Computed values

Q: What does DFT-r2SCAN give for Al₃Sc₅ in P6₃/mcm?
A: The magnetization M is 0.0 μB per atom.

Task: estimate the DFT-r2SCAN result for AuCaSn in Pnma.
Answer: magnetization M 0.0 μB per atom

Task: estimate the r²SCAN+rVV10 result for F₆Fe₂Rb in Fd3̄m.
Answer: magnetization M 0.0 μB per atom

Q: What does DFT-r2SCAN give for C₅Ca₄CuNi₂ in C2/m?
A: The magnetization M is 0.0 μB per atom.

Task: estimate the r²SCAN+D4 result for AsBi₂Ir₃S₃ in C2.
Answer: magnetization M 0.0 μB per atom

Task: estimate the DFT-PBEsol result for Cu2Sb-type manganese aluminum germanide.
Answer: magnetization M 0.6 μB per atom
Experiment gives it a saturation moment per atom of 0.567 μB (Cu2Sb type, spontaneous moment).

Q: What does DFT-r2SCAN give for RhIn6 in Pmn21?
A: The magnetization M is 0.0 μB per atom.

Task: estimate the r²SCAN+U result for Mn₂O₉Zn₇ in P31m.
Answer: magnetization M 0.0 μB per atom

Task: estimate the DFT-r2SCAN result for gamma-Ga in Cmcm.
Answer: magnetization M 0.0 μB per atom

Task: estimate the r²SCAN+rVV10 result for CsLuHf2O6 in Immm.
Answer: magnetization M 0.0 μB per atom

Task: estimate the DFT-r2SCAN result for Cu₂Si₂U in I4/mmm.
Answer: magnetization M 0.0 μB per atom
When it is measured, the net moment is 0.35 μB/atom (at 2 K, by magnetisation measurements, on a single crystal).

Task: estimate the r²SCAN+rVV10 result for Na₂O₆SnTe in P6₃22.
Answer: magnetization M 0.0 μB per atom

Task: estimate the r²SCAN+U result for CrO₆ScV₂ in R3.
Answer: magnetization M 0.0 μB per atom

Q: What does r²SCAN+rVV10 give for PtTiZn₂ in F4̄3m?
A: The magnetization M is 0.0 μB per atom.

Task: estimate the DFT-r2SCAN result for Pd5PtCu2 in P4/nmm.
Answer: magnetization M 0.2 μB per atom

Task: estimate the DFT-r2SCAN result for NbP2O7 in P-1 (remark: the magnetic order is undecided).
Answer: magnetization M 0.1 μB per atom

Q: What does DFT-r2SCAN give for Ba3Cu2S2F4 in Fmmm?
A: The magnetization M is 0.0 μB per atom.

Q: What does DFT-r2SCAN give for CNPa₂ in P4/mmm?
A: The magnetization M is 0.0 μB per atom.

Task: estimate the RPBE result for Co₃Fe₂Pt₃ in P4̄m2.
Answer: magnetization M 1.5 μB per atom

Task: estimate the DFT-r2SCAN result for UNCl in P4/nmm.
Answer: magnetization M 0.0 μB per atom

Task: estimate the r²SCAN+rVV10 result for GeInSr₂ in Amm2.
Answer: magnetization M 0.0 μB per atom

Q: What does DFT-r2SCAN give for YHSe in P-6m2?
A: The magnetization M is 0.0 μB per atom.

Task: estimate the r²SCAN+rVV10 result for tantalum oxytrifluoride in I4/m.
Answer: magnetization M 0.0 μB per atom

Q: What does DFT-r2SCAN give for KO₈TaV₂ in P3̄m1?
A: The magnetization M is 0.0 μB per atom.